Calculated properties

[r2SCAN+rVV10] melt-quenched amorphous Al-Hf-O-N (cation ratio Al:Hf = 83:17, N/(N+O) = 0.28) (remark: a learned potential made the glass): vibrational contribution to the entropy at room temperature = 1.70 k_B per atom, vibrational zero-point energy = 87.3 meV atom⁻¹
[r²SCAN] LaTa7O19 in #188: phonon entropy at 50 K = 46 J/(mol K), phonon entropy at 100 K = 140 J/(mol K), phonon entropy at 200 K = 351 J/(mol K), phonon entropy at 298 K = 532 J/(mol K), phonon entropy at 600 K = 932 J/(mol K), phonon entropy at 1000 K = 1256 J/(mol K)
[r²SCAN] SrPtGe2 in R-3m: energy above the convex hull = 45 meV atom⁻¹, cohesive energy (E_coh) = 4.55 eV per atom, total DOS at the Fermi energy = 0.30 per eV per atom, bare Sommerfeld coefficient = 2.84 mJ/(mol K²), ρ = 8.13 g cm⁻³, formation energy per atom including spin-orbit coupling = -0.735 eV per atom
[r²SCAN] PtCrSnO6 in #102: CV,m at 50 K = 16.2 J/(mol K), CV,m at 100 K = 55.8 J/(mol K), CV,m at 200 K = 122.4 J/(mol K), CV,m at 298 K = 162.0 J/(mol K), CV,m at 600 K = 204.3 J/(mol K), CV,m at 1000 K = 216.9 J/(mol K)
[r²SCAN] Li3Np3RuS8 in R-3m: energy above the convex hull = 102 meV atom⁻¹, cohesive energy (E_coh) = 4.77 eV per atom, total DOS at the Fermi energy = 0.29 per eV per atom, bare Sommerfeld coefficient = 10.2 mJ/(mol K²), ρ = 5.72 g cm⁻³, formation energy per atom including spin-orbit coupling = -1.561 eV per atom
[r²SCAN] CaIrP in #109: energy above the convex hull = 62 meV atom⁻¹, cohesive energy (E_coh) = 5.27 eV per atom, total DOS at the Fermi energy = 0.45 per eV per atom, bare Sommerfeld coefficient = 3.18 mJ/(mol K²), ρ = 7.62 g cm⁻³, formation energy per atom including spin-orbit coupling = -1.056 eV per atom
[r²SCAN] YIrO5 in C2/c: energy above the convex hull = 135 meV atom⁻¹, cohesive energy (E_coh) = 5.32 eV per atom, total DOS at the Fermi energy = 0.43 per eV per atom, bare Sommerfeld coefficient = 7.07 mJ/(mol K²), ρ = 6.18 g cm⁻³, formation energy per atom including spin-orbit coupling = -1.703 eV per atom
[r²SCAN] HfV4Ru5 in #123: energy above the convex hull = 68 meV atom⁻¹, cohesive energy (E_coh) = 6.02 eV per atom, total DOS at the Fermi energy = 0.92 per eV per atom, bare Sommerfeld coefficient = 21.6 mJ/(mol K²), ρ = 10.43 g cm⁻³, formation energy per atom including spin-orbit coupling = -0.368 eV per atom
[r2SCAN with the coupling to phonons] AlB2-type NbB2 in P6/mmm, spin-orbit: if heavy: Sommerfeld constant from r2SCAN with any spin-orbit coupling correction included = 4.24 mJ/(mol K²); vs measured: Sommerfeld coefficient = 2.361 mJ/(mol K²)
[r²SCAN] Ca2Cu2Si3 in #63: energy above the convex hull = 63 meV atom⁻¹, cohesive energy (E_coh) = 4.14 eV per atom, total DOS at the Fermi energy = 0.28 per eV per atom, bare Sommerfeld coefficient = 4.62 mJ/(mol K²), ρ = 3.87 g cm⁻³
[r²SCAN] YCoGa5 in P4/mmm: energy above the convex hull = 0.0 meV atom⁻¹, cohesive energy (E_coh) = 3.74 eV per atom, total DOS at the Fermi energy = 0.26 per eV per atom, bare Sommerfeld coefficient = 4.34 mJ/(mol K²), ρ = 6.96 g cm⁻³; vs measured: Sommerfeld coefficient = 6.643 mJ/(mol K²) (from the heat capacity, on a single crystal)
[r²SCAN] NbCo2B in P21/c: energy above the convex hull = 47 meV atom⁻¹, cohesive energy (E_coh) = 5.90 eV per atom, total DOS at the Fermi energy = 0.45 per eV per atom, bare Sommerfeld coefficient = 4.24 mJ/(mol K²), ρ = 8.54 g cm⁻³
[r²SCAN] benitoite-type TlGe3TaO9: CV,m at 50 K = 67 J/(mol K), CV,m at 100 K = 127 J/(mol K), CV,m at 200 K = 210 J/(mol K), CV,m at 298 K = 258 J/(mol K), CV,m at 600 K = 316 J/(mol K), CV,m at 1000 K = 336 J/(mol K)
[r²SCAN] Ca2Ir2O7 in Fd-3m: energy above the convex hull = 0.0 meV atom⁻¹, cohesive energy (E_coh) = 5.28 eV per atom, total DOS at the Fermi energy = 0.44 per eV per atom, bare Sommerfeld coefficient = 11.4 mJ/(mol K²), ρ = 7.24 g cm⁻³, formation energy per atom including spin-orbit coupling = -1.824 eV per atom
[r2SCAN+rVV10] BaSrAuP in F-43m: CV,m at 50 K = 55.2 J/(mol K), CV,m at 100 K = 82.4 J/(mol K), CV,m at 200 K = 94.8 J/(mol K), CV,m at 298 K = 97.2 J/(mol K), CV,m at 600 K = 99.2 J/(mol K), CV,m at 1000 K = 99.6 J/(mol K)
[r²SCAN] Mg3Ni2Ge2 in #57: energy above the convex hull = 8 meV atom⁻¹, cohesive energy (E_coh) = 3.52 eV per atom, total DOS at the Fermi energy = 0.28 per eV per atom, bare Sommerfeld coefficient = 4.55 mJ/(mol K²), ρ = 4.94 g cm⁻³
[r²SCAN] SrGa2Si2 in I4/mmm: energy above the convex hull = 130 meV atom⁻¹, cohesive energy (E_coh) = 3.62 eV per atom, total DOS at the Fermi energy = 0.30 per eV per atom, bare Sommerfeld coefficient = 3.60 mJ/(mol K²), ρ = 4.61 g cm⁻³
[r2SCAN+rVV10] 2H-SnS2: mean atomic volume Vat (T = 300 K) = 23.34 Å³/atom, crystal density (300 K) = 4.34 g cm⁻³, static-lattice bulk modulus = 25 GPa, bulk modulus of elasticity at 0 K = 24 GPa, bulk modulus of elasticity at room temperature = 22 GPa, isobaric heat capacity at room temperature = 68.1 J/(mol K); vs measured: density = 4.5 g/cm³ (berndtite, synthetic), bulk modulus = 29 GPa (berndtite, single crystal, isothermal, linear P-V fit to 5 GPa, static compression), heat capacity = 70.1 J/(mol K) (298.15 K)
[r²SCAN] ScGeSbO6 in #102: phonon entropy at 50 K = 4.5 J/(mol K), phonon entropy at 100 K = 24.3 J/(mol K), phonon entropy at 200 K = 82.8 J/(mol K), phonon entropy at 298 K = 139.5 J/(mol K), phonon entropy at 600 K = 270.0 J/(mol K), phonon entropy at 1000 K = 378.0 J/(mol K)
[r²SCAN] Ta3Mo3N4 in P4mm: energy above the convex hull = 62 meV atom⁻¹, cohesive energy (E_coh) = 6.85 eV per atom, total DOS at the Fermi energy = 0.30 per eV per atom, bare Sommerfeld coefficient = 7.0 mJ/(mol K²), ρ = 12.72 g cm⁻³, formation energy per atom including spin-orbit coupling = -0.857 eV per atom
[r²SCAN] CrTeS in #216: phonon entropy at 50 K = 16.2 J/(mol K), phonon entropy at 100 K = 39.3 J/(mol K), phonon entropy at 200 K = 76.8 J/(mol K), phonon entropy at 298 K = 103.2 J/(mol K), phonon entropy at 600 K = 153.0 J/(mol K), phonon entropy at 1000 K = 190.8 J/(mol K)
[PBEsol+DMFT] PrFeSi in #129, (100) surface, slab thickness = 4.0 Å: γ = 21.882 mJ/(mol K²)
[r2SCAN+U] YbFe2O4 in #12: total DOS at the Fermi energy = 0.68 per eV per atom, bare Sommerfeld coefficient = 11.20 mJ/(mol K²), ρ = 6.68 g cm⁻³
[PBEsol+DMFT] NaRuO3 in #12: γ = 5.100 mJ/(mol K²)
[r²SCAN] Ni3Pt7 in P-1: energy above the convex hull = 39 meV atom⁻¹, cohesive energy (E_coh) = 5.45 eV per atom, total DOS at the Fermi energy = 0.97 per eV per atom, bare Sommerfeld coefficient = 22.9 mJ/(mol K²), ρ = 18.08 g cm⁻³, formation energy per atom including spin-orbit coupling = -0.067 eV per atom; vs measured: Pt0.7Ni0.3 (alloy, Fm-3m): formation enthalpy = -7.238 kJ/mol, or -0.07502 eV/atom (298 K, solid solution, from solid Pt and Ni)
[r²SCAN] Ti2MoGa2 in #127: energy above the convex hull = 61 meV atom⁻¹, cohesive energy (E_coh) = 4.54 eV per atom, total DOS at the Fermi energy = 0.62 per eV per atom, bare Sommerfeld coefficient = 7.30 mJ/(mol K²), ρ = 7.02 g cm⁻³
[r²SCAN] CaYO(BO3) in #62: phonon entropy at 50 K = 5.6 J/(mol K), phonon entropy at 100 K = 26.6 J/(mol K), phonon entropy at 200 K = 77.0 J/(mol K), phonon entropy at 298 K = 120.4 J/(mol K), phonon entropy at 600 K = 218.4 J/(mol K), phonon entropy at 1000 K = 300.3 J/(mol K)
[PBEsol+DMFT] RuFeP2 in #11, -0.5% (001) biaxial strain: γ = 8.440 mJ/(mol K²)
[first-order quasi-harmonic phonons in HSE06 (with r2SCAN's k-mesh correction)] Sc2InS4 in #12: αL (directional avg., 300 K, HSE06) = 8.3 ppm/°C, mean αL (HSE06, 300–1000 K) = 9.0 ppm/°C, average Grüneisen parameter at room temperature (HSE06) = 0.45, (∂P/∂T)_V at room temperature (HSE06) = 0.71 MPa/K, HSE06 bulk modulus (Reuss average) at room temperature = 28.4 GPa, heat capacity at constant pressure at 300 K by HSE06 = 158.9 J/(mol K)
[r²SCAN] CaLa5Ir4 in #12: energy above the convex hull = 36 meV atom⁻¹, cohesive energy (E_coh) = 5.69 eV per atom, total DOS at the Fermi energy = 0.46 per eV per atom, bare Sommerfeld coefficient = 10.7 mJ/(mol K²), ρ = 9.34 g cm⁻³, formation energy per atom including spin-orbit coupling = -0.634 eV per atom
[r2SCAN+rVV10] AuF5 in #15: energy above the convex hull = 85 meV atom⁻¹, cohesive energy (E_coh) = 2.26 eV per atom, total DOS at the Fermi energy = 0.47 per eV per atom, bare Sommerfeld coefficient = 6.60 mJ/(mol K²), ρ = 5.95 g cm⁻³, formation energy per atom including spin-orbit coupling = -0.928 eV per atom
[PBEsol+DMFT] NiCo6Ge in P-6m2, +1.5% biaxial strain in the (0001) plane: γ = 97.84 mJ/(mol K²)